When Zr$_{2}$Sn$_{2}$PtS$_{10}$ (P-3m1, No. 164) (P = 1 GPa) is calculated with HSE06+D3(BJ), the theoretical E$_{g}$ (direct) is 1.791 eV. We ran sX-LDA on Sc$_{3}$SbIn$_{2}$F$_{14}$ (Imm2, No. 44) (P = 5 GPa) and found that its theoretical E$_{g}$ (direct) is 4.386 eV. When Y$_{2}$Nb$_{2}$SiO$_{9}$ (C2/m, No. 12) is calculated with HSE06, the theoretical E$_{g}$ (direct) is 1.442 eV. We ran HSE06 on Cd5S4Te (P3m1) (on the lattice of Hg5S4Te) and found that its theoretical E$_{g}$ (direct) is 0.619 eV. As measured, CdS0.8Te0.2 (alloy, wurtzite, P63mc) has an optical gap of 2.0 eV (film, direct allowed transition, optical transmission). We ran HSE06 on MgHgTe2 (P-4m2) (+1% biaxial strain in the (001) plane) and found that its theoretical E$_{g}$ (direct) is 1.350 eV, its strain-induced change in total energy is 0.872 meV per atom and its mean biaxial stress (tension positive) is 0.402 GPa. We ran r2SCAN on K$_{2}$BaSrI$_{6}$ (R3, No. 146) and found that its theoretical E$_{g}$ (direct) is 4.749 eV. When Mg$_{2}$Be$_{2}$Zn$_{3}$S$_{7}$ (Cm, No. 8) is calculated with r2SCAN, the theoretical E$_{g}$ (direct) is 3.555 eV. When anatase-type zirconia (P = 4 GPa) is calculated with DD-RSH-CAM, the theoretical E$_{g}$ (direct) is 7.227 eV. Experiment gives ZrO2 (monoclinic, P21/c) at ambient pressure a smallest direct gap of 5.3 eV (electron energy loss spectroscopy). We ran r2SCAN on α-Zn2V2O7 (C2/c) (+3% biaxial strain in the (001) plane) and found that its theoretical E$_{g}$ (direct) is 3.000 eV. When monoclinic wolframite scandium niobate is calculated with HISS+SOC, the theoretical E$_{g}$ (direct) is 6.014 eV. As measured, ScNbO4 (P2/c) has a band gap of 4.8 eV (monoclinic wolframite-type, powder, UV-vis diffuse reflectance). We ran r2SCAN on Lu$_{2}$Si$_{2}$S$_{7}$ (C2/m, No. 12) and found that its theoretical E$_{g}$ (direct) is 2.447 eV. When CsRb$_{2}$InI$_{6}$ (R3, No. 146) (keeping the CsRb$_{2}$YI$_{6}$ lattice) is calculated with GW (G0W0 from HSE06), the theoretical E$_{g}$ (direct) is 4.220 eV.